Simulation summary

Within DFT-PBEsol, RbBrF2 [R-3m] (on the lattice of CsBrF2) is found to have a B0 of 6 GPa. Within DFT-r2SCAN, tetragonal Ag₂BaInMg [I-4m2] is found to have a B0 of 44 GPa. Within DFT-r2SCAN, tetragonal Mg₅Pd₄Zr [P4/mmm] is found to have a B0 of 91 GPa. Within DFT-PBEsol, TaNbCuNi [P4mm] is found to have a B0 of 207 GPa. Within PBEsol0, BaZrSb2O8 [P-3m1] is found to have a B0 of 64 GPa. Within DFT-PBEsol, TaNiCo4 [F-43m] is found to have a B0 of 238 GPa. tetragonal AgEuFTe [P4/nmm] was studied in DFT-PBEsol, where its B0 equals 56 GPa. Within PET-MAD-S 1.6 (machine-learned potential), tetragonal Al₃Au₄Ca [P4/mmm] is found to have a B0 of 96 GPa. Within DFT-PBEsol, WMoRhPt [Pmmm] is found to have a B0 of 315 GPa. AgCuAl2O4 [P-6m2] was studied in PET-OMAD-S (machine-learned potential), where its B0 equals 172 GPa. tetragonal Ag₄Ba₂InSi₃ [P-4m2] was studied in PET-OMAD-S (machine-learned potential), where its B0 equals 66 GPa. monoclinic Ag₄Ga₃Mg [C2/m] was studied in DFT-r2SCAN, where its B0 equals 81 GPa. Within DFT-r2SCAN, MgFe2Al10 [Cmcm] is found to have a B0 of 95 GPa. PtCo5Al6 [Cmmm] was studied in DFT-r2SCAN (remark: doubtful), where its B0 equals 183 GPa. 2H-molybdenum(IV) telluride was studied in r2SCAN+rVV10, where its B0 equals 40 GPa. Experiment gives MoTe2 (P63/mmc) a bulk modulus of 39.4 GPa (by x-ray diffraction under pressure, on a powder). Within r2SCAN+rVV10, HgCdS2 [P3m1] is found to have a B0 of 62 GPa. Within PET-OMat-S (machine-learned potential), Chevrel-phase Mo₃Te₄ is found to have a B0 of 37 GPa. Within DFT-r2SCAN, LuYO3 [P3m1] is found to have a B0 of 158 GPa. Within DFT-r2SCAN, tetragonal diiron arsenide (Fe₂As) [P4/nmm] is found to have a B0 of 107 GPa. In the lab, it shows a bulk modulus of 168.6 GPa (high-pressure synchrotron X-ray diffraction). Within DFT-r2SCAN, rhombohedral Hf₃Rh₄Y [R-3m] is found to have a B0 of 124 GPa. Within DFT-r2SCAN, orthorhombic Mg₅Pd₆Si [Cmmm] is found to have a B0 of 110 GPa. Within DFT-r2SCAN, Ta2Fe3Ge2 [R3m] is found to have a B0 of 231 GPa. Within r2SCAN+rVV10, BaLaAs2S6 [P21/c] is found to have a B0 of 35 GPa. Within DFT-r2SCAN, HfCoZn [Cmcm] is found to have a B0 of 162 GPa. Within AM05, spinel ZnCr2S4 [Fd-3m] is found to have a B0 of 93 GPa. As measured, ZnCr2S4 (Fd-3m) has a bulk modulus of 96 GPa (300 K, synchrotron powder XRD in a diamond anvil cell with helium). triclinic F₃O₃V₂ [P1] was studied in r2SCAN+U, where its B0 equals 33 GPa. monoclinic ordered In₀.₁₂₅Ga₀.₈₇₅N [Cm] was studied in DFT-r2SCAN, where its B0 equals 187 GPa. Within DFT-PBEsol, CaY2Cu6 [P6/mmm] is found to have a B0 of 79 GPa. Within DFT-HSE06, tetragonal BrCdCl₂K [P4/mmm] is found to have a B0 of 31 GPa. Within DFT-r2SCAN, monoclinic HfS₃Tl₂ [P2₁/m] is found to have a B0 of 29 GPa. Within DFT-r2SCAN, monoclinic La₂O₅Zn₂ [Cc] is found to have a B0 of 119 GPa. Within DFT-r2SCAN, orthorhombic B₂CoTa₂ [Immm] is found to have a B0 of 287 GPa.